First-principles data

DFT (PBEsol) gives rock salt calcium monoselenide a bulk modulus B of 52 GPa. Measurements on it find a bulk modulus of 51 GPa (equation of state).

r²SCAN+rVV10 gives ScIn4P5S20 in C2 (no spin) a bulk modulus B of 27 GPa.

DFT (PBE) predicts that Co₂CrMoB₆ in Amm2, orthorhombic has a bulk modulus B of 292 GPa.

r²SCAN+rVV10 predicts that CdP₈Te in P2, monoclinic has a bulk modulus B of 29 GPa.

WC predicts that elpasolite CABB has a bulk modulus B of 27 GPa. As measured, Cs2AgBiBr6 (Fm-3m) has a bulk modulus of 27.3 GPa.

r²SCAN+rVV10 gives Ag2PdO2 in Immm a bulk modulus B of 117 GPa.

optB88-vdW predicts that V₂CN in P6̄m2, hexagonal has a bulk modulus B of 257 GPa.

PET-OMAD-S (machine-learned potential) predicts that α-zirconium (under 4.5 GPa pressure) has a bulk modulus B of 102 GPa. Experiment gives Zr (hcp, P63/mmc) at ambient pressure a bulk modulus of 89.8 GPa (polycrystal, 298 K).

PET-OMat-S (machine-learned potential) predicts that SnPtO₂ in R3̄m, rhombohedral has a bulk modulus B of 111 GPa.

DFT (PBEsol) predicts that ScLiS₂ in R3̄m, rhombohedral has a bulk modulus B of 60 GPa.

PET-OMAD-S (machine-learned potential) predicts that Hf₄C₃N in Pm3̄m, cubic has a bulk modulus B of 240 GPa.

r2SCAN meta-GGA gives WMoGe2Si2 in P4/mmm a bulk modulus B of 203 GPa.